Ca3Ga3TaSi2O14 (P321)
functional: optB86b-vdW
isotropic shear modulus: 38.2 GPa
isotropic Young's modulus: 103 GPa
isotropic Poisson's ratio: 0.342
elastic constant C11: 153 GPa
elastic constant C12: 75.4 GPa
elastic constant C13: 77.9 GPa
lab value: C11 152 GPa (langasite type, single crystal, 298 K, resonance-antiresonance), C12 74.6 GPa (296 K, at constant electric field), C13 77.6 GPa (296 K, at constant electric field)

CaPtO3 (Cmcm)
functional: HSEsol
isotropic shear modulus: 87.4 GPa
isotropic Young's modulus: 226 GPa
isotropic Poisson's ratio: 0.295
elastic constant C11: 416 GPa
elastic constant C12: 108 GPa
elastic constant C13: 73.8 GPa

bismuth copper selenium oxide (BiCuOSe) (No. 129)
functional: MS2
isotropic shear modulus: 35.3 GPa
isotropic Young's modulus: 93.4 GPa
isotropic Poisson's ratio: 0.323
elastic constant C11: 155 GPa
elastic constant C12: 70.5 GPa
elastic constant C13: 65.0 GPa
lab value: Young's modulus 76.5 GPa (tetragonal, ZrSiCuAs type), Poisson's ratio 0.25 (298 K)

half-Heusler ZrCoSb (No. 216)
functional: r²SCANh
isotropic shear modulus: 90.5 GPa
isotropic Young's modulus: 226 GPa
isotropic Poisson's ratio: 0.252
elastic constant C11: 307 GPa
elastic constant C12: 74.5 GPa
elastic constant C13: 74.5 GPa
lab value: Young's modulus 201 GPa

titanium tin carbide MAX phase (No. 194)
functional: DFT-LDA
isotropic shear modulus: 106 GPa
isotropic Young's modulus: 260 GPa
isotropic Poisson's ratio: 0.226
elastic constant C11: 296 GPa
elastic constant C12: 94.1 GPa
elastic constant C13: 87.5 GPa
lab value: shear modulus 83.9 GPa, Young's modulus 207.4 GPa, Poisson's ratio 0.24

AlB2-type titanium diboride
functional: RPBE
isotropic shear modulus: 246 GPa
isotropic Young's modulus: 551 GPa
isotropic Poisson's ratio: 0.121
elastic constant C11: 626 GPa
elastic constant C12: 65.2 GPa
elastic constant C13: 98.2 GPa
lab value: shear modulus 259 GPa (polycrystal, dynamic resonance), Young's modulus 570 GPa (ceramic, commercial tile, manufacturer's static value), Poisson's ratio 0.11 (AlB2 type), C11 690 GPa (single crystal), C12 56.5 GPa (single crystal, 300 K, rectangular parallelepiped resonance), C13 93 GPa (single crystal, dynamic resonance)

cubic dimagnesium silicide
functional: HSEsol
isotropic shear modulus: 50.7 GPa
isotropic Young's modulus: 118 GPa
isotropic Poisson's ratio: 0.167
elastic constant C11: 128 GPa
elastic constant C12: 24.5 GPa
elastic constant C13: 24.5 GPa
lab value: shear modulus 47.6 GPa (single crystal, isotropic average of measured single-crystal elastic constants), Young's modulus 117.7 GPa, Poisson's ratio 0.18, C11 121 GPa (300 K), C12 22 GPa

cubic scandium(III) fluoride
functional: r²SCAN
isotropic shear modulus: 46.1 GPa
isotropic Young's modulus: 120 GPa
isotropic Poisson's ratio: 0.302
elastic constant C11: 272 GPa

δ′-LiAl3 (No. 221)
functional: revPBE
isotropic shear modulus: 42.0 GPa
isotropic Young's modulus: 103 GPa
isotropic Poisson's ratio: 0.225
elastic constant C11: 127 GPa
elastic constant C12: 29.7 GPa
elastic constant C13: 29.7 GPa

Cs (Im-3m)
functional: r²SCAN+D4
isotropic shear modulus: 0.686 GPa
isotropic Young's modulus: 1.83 GPa
isotropic Poisson's ratio: 0.336
elastic constant C11: 2.2 GPa
elastic constant C12: 1.7 GPa
elastic constant C13: 1.7 GPa
lab value: shear modulus 0.67 GPa (bcc, 298 K, annealed), Young's modulus 1.7 GPa (bcc, 300 K, annealed), Poisson's ratio 0.3 (bcc), C11 2.47 GPa (bcc, single crystal, 78 K), C12 2.1 GPa (bcc, 298 K)

rutile-type nickelous fluoride
functional: PBE0
isotropic shear modulus: 46.6 GPa
isotropic Young's modulus: 124 GPa
isotropic Poisson's ratio: 0.327
elastic constant C11: 145 GPa
elastic constant C12: 106 GPa
elastic constant C13: 89.5 GPa
lab value: shear modulus 45.9 GPa, Poisson's ratio 0.331 (rutile, 300 K, Hill average from single-crystal elastic constants, ultrasonic pulse), C11 145 GPa (300 K, ultrasonic pulse superposition), C12 110.4 GPa (300 K, ultrasonic pulse superposition), C13 90.9 GPa (300 K, ultrasonic pulse superposition)

PGO (Pb5Ge3O11) (No. 143)
functional: RPBE
isotropic shear modulus: 15.7 GPa
isotropic Young's modulus: 38.2 GPa
isotropic Poisson's ratio: 0.216
elastic constant C11: 49.2 GPa
elastic constant C12: 17.2 GPa
elastic constant C13: 6.7 GPa
lab value: shear modulus 23.91 GPa (trigonal, single crystal, 298 K, Hill average of single-crystal constants, adiabatic, resonance), Poisson's ratio 0.249 (trigonal, single crystal, 298 K, Hill average of single-crystal constants, adiabatic, ultrasonic pulse), C11 67.8 GPa (298 K, ultrasonic pulse superposition), C12 25.7 GPa (298 K, ultrasonic), C13 17.9 GPa (298 K, ultrasonic pulse superposition)